Computed values

DFT-PBE predicts that FeVO3(TeO3) [Pm] has a ρ_calc of 2.64 g/cm3, a signed distance to the hull of all other phases (positive above) of 62 meV atom⁻¹ and a cohesive energy (E_coh) of 5.05 eV per atom.
DFT-r2SCAN gives AlCuHf2 [P4/mmm] a C13 of 108.0 GPa, a C33 of 167.6 GPa, a C44 of 72.79 GPa, a Drude plasma energy ħω_p averaged over directions of 4.203 eV, an ab-plane unscreened plasma frequency of 4.551 eV and a bulk resistivity × MFP, directional mean of 12.95 10⁻¹⁶ Ω m².
DFT-r2SCAN gives CsLiMgAs [P-3m1] a formation energy per atom of -0.53 eV per atom.
DFT-r2SCAN gives barium zirconate [Imma] an optical permittivity ε_opt of 4.48, a wavenumber of the lowest optical phonon at the Γ point of 4 cm-1, a highest Γ-point phonon frequency including LO–TO splitting of 799 cm-1 and a mean infrared-active phonon frequency of 128 cm-1. Measurements on BaZrO3 (Pm-3m) find an electronic permittivity of 4.
r2SCAN+rVV10 gives gadolinium niobate [C2/c] a formation energy per atom of -3.47 eV per atom.
DFT-PBEsol predicts that Tl2LaICl4 [P4/mmm] has a formation energy per atom of -1.62 eV per atom.
r2SCAN+rVV10 predicts that K2Te5 [Cmce] has a K_0 of 21 GPa.
DFT-r2SCAN predicts that Co3ScB2 [P6/mmm] (spin-paired calculation) has a rigidity modulus of 139 GPa and a Young's modulus of 350 GPa.
DFT-PBE gives CrFeF6 [R-3] a magnetization M of 0.25 μB per atom.
DFT-HSE06 gives UHg3O6 [R-3] a calculated direct band gap of 3.02 eV.
DFT-PBE predicts that Zr2Be [I4/mmm] has a ρ_calc of 5.73 g/cm3, a cohesive energy (E_coh) of 5.38 eV per atom and a density of states at the Fermi level of 0.90 per eV per atom.
DFT-r2SCAN predicts that HfSiSe [P4/nmm] has an atomic volume of 19.3 A^3/atom. As measured, HfSiSe (P4/nmm) has a volume of 18.27 Å³/atom (diffraction).
DFT-PBEsol predicts that GaIn2N3 [Immm] has a frequency of the lowest Γ-point optical mode (negative values denote imaginary frequencies) of -156.6 cm-1.
DFT-r2SCAN predicts that dibarium nitride [R-3m] ((0001) in-plane biaxial strain of +2.4%) has a unit-cell edge length a of 4.109 Å, a c-axis lattice parameter of 22.81 Å, a ρ_calc of 4.310 g/cm3, an average distance from each atom to its closest neighbor of 2.789 Å, a smallest first-neighbour distance of nitrogen of 2.789 Å and a largest N–ligand distance in the first coordination shell of 2.789 Å. When unstrained Ba2N (R-3m) is measured, a = 4.029, c = 22.425 Å (293 K, diffraction).
DFT-r2SCAN predicts that W3TaSi8 [P4/mmm] has a ρ_calc of 9.69 g/cm3, a signed distance to the hull of all other phases (positive above) of 25 meV atom⁻¹, a cohesive energy (E_coh) of 6.09 eV per atom and a density of states at the Fermi level of 0.24 per eV per atom.
DFT-HSE06 predicts that zinc hypophosphite [Pmma] has a calculated direct band gap of 6.01 eV.
DFT (LDA) predicts that D022 titanium trialuminide [I4/mmm] ((001) in-plane biaxial strain of +0.75%) has an atomic volume of 15.4 A^3/atom.
DFT-r2SCAN predicts that strontium subnitride [R-3m] has a calculated electronic band gap of 0.00 eV.
DFT-HSE06 predicts that germanium selenide [Pmmn] has a calculated direct band gap of 0.29 eV. Measurements on GeSe (Pnma) find a smallest direct gap of 1.15 eV (single crystal, room-temperature absorption).
DFT-r2SCAN gives ScHfN2 [R-3m] an atomic volume of 11.5 A^3/atom.
DFT-PBEsol gives Sn2AgLi2 [I4_1/amd] (wavelength: 633, thickness: 10) a color coordinate difference a* − b* of 14.
r2SCAN+rVV10 gives GdOI [Pmmn] a site magnetic moment (max.) of 6.85 μ_B, a saturation magnetic polarisation J_s of 0.00 T and an energetic preference for ferromagnetism over the lowest-lying alternative ordering of -5 meV per magnetic atom.
PBE+D3(BJ) predicts that Mg2BaP2 [P-3m1] has a calculated direct band gap of 1.721 eV.
DFT-PBEsol gives ordered Sc0.5Al0.5N [P-4m2] ((100) in-plane biaxial strain of +0.75%) a calculated direct band gap of 2.850 eV.
DFT-r2SCAN predicts that InCdPd4Na2 [P4/mmm] has a K_0 of 92 GPa.
DFT-r2SCAN gives magnesium silicide [Fm-3m] (uniaxial ε_[111] = +2.4%, ε_⊥ = 0) an energy relative to the unstrained structure of 4.555 meV atom⁻¹ and a longitudinal stress in uniaxial tension (+) or compression (−) of 2.799 GPa.
DFT-PBEsol predicts that YAlN2 [P3m1] has a frequency of the lowest Γ-point optical mode (negative values denote imaginary frequencies) of 169.9 cm-1, an orientationally averaged electronic relative permittivity ε_r,∞ of 6.254, a κ_l,avg (300 K) of 22.62 W m-1 K-1, an in-plane (⊥ c) lattice thermal conductivity at 300 K of 24.18 W m-1 K-1, a c-axis phonon thermal conductivity κ_ph at T = 300 K of 19.49 W m-1 K-1 and an isotopically pure lattice thermal conductivity κ_pure at 300 K, averaged over x, y and z of 22.62 W m-1 K-1.
HSE06@PBE predicts that PbHfO2S [P4/mmm] (at 12 GPa) has a calculated electronic band gap of 1.91 eV.
phonons alone in PBEsol, at 300 K predicts that LaCd2Al2 [I4/mmm] has an electron λ_mfp(300 K) of 8.5 nm.
PET-MAD-S 1.6+D3(BJ) (machine-learned potential) gives rock salt cesium fluoride [Fm-3m] an atomic volume of 26.8 A^3/atom. In the lab, CsF (Fm-3m) shows a volume of 27.11 Å³/atom (diffraction).
rev-vdW-DF2 predicts that a sheet of GeSb2Se2Te2 [R3m] (1-layer) has a formation energy per atom of -0.13 eV per atom.
G0W0 with spin-orbit coupling predicts that LiAgNb2O6 [R3] has a calculated electronic band gap of 3.82 eV.